Computed values

cubic CsCdCl3 (Pm-3m) by r2SCAN+rVV10 → field gradient Vzz (Cs) 0.00 ×10²¹ V/m², field gradient Vzz (Cd) 0.00 ×10²¹ V/m², field gradient Vzz (Cl) 12.5 ×10²¹ V/m², field gradient's asymmetry (Cl) 0.00, quadrupole coupling size (Cl) 24.7 MHz, highest NQR line (Cl) 12.3 MHz
Ta2PdSe4S2 (C2/m) by r2SCAN+rVV10 → quadrupole coupling size (S) 10.1 MHz, highest NQR line (S) 5.11 MHz
Cs2K2OAt2 (I4/mmm) by r2SCAN → lowest optical phonon at the zone centre (negative if imaginary) 27.07 cm⁻¹, mean electronic relative permittivity 3.087, long-wavelength refractive index (mean over directions) 1.757
Nb2TiMo (Cmm2) by PBEsol → lowest optical phonon at the zone centre (negative if imaginary) 85.43 cm⁻¹, electron-phonon coupling constant λ 1.165, electrons' mean free path at 300 K 2.246 nm; vs experiment: Nb2TiMo (alloy, Im-3m): electron–phonon coupling constant 0.55 (by McMillan's formula, McMillan formula from Tc and Debye temperature)
Rb3NdDy2S6 (C2/m) by r2SCAN+rVV10 → hole mass (along b) 0.64 m_e, hole mass (along a) 0.64 m_e, hole mass (normal to the ab plane) 4.2 m_e
GdMn2Ge2 (I4/mmm) by r2SCAN → log moment slope with log volume 0.37, hydrostatic bulk modulus 82.0 GPa
F-43m ZnSe(100) on P-4m2 AlInP2(001) [zincblende (100)], fit 4 by HSE06 (remark: not checked against measurements) → valence offset (film less substrate) 0.05 eV, conduction offset (film less substrate) 0.22 eV
Eu5Pt4 (Pnma) by r2SCAN → states at the Fermi level 1.00 per eV per atom
La6Sb4O12Te3 (Fd-3m) by r2SCAN → bulk modulus 84 GPa
MnSe2O5 (C2/c) by r2SCAN+U → mean on site force constant (Mn) 125 N/m, mean on site force constant (Se) 518 N/m, mean on site force constant (O) 217 N/m
TaWAl (Fmm2) by MACE-MPA-0 (machine-learned potential) → lowest optical phonon at the zone centre (negative if imaginary) 62.19 cm⁻¹
Fe3Ni12Si (P4/mmm) by r2SCAN → nearest neighbours (Ni–Ni) 2.45 Å, nearest neighbours (Ni–Si) 2.45 Å, nearest neighbours (Fe–Ni) 2.48 Å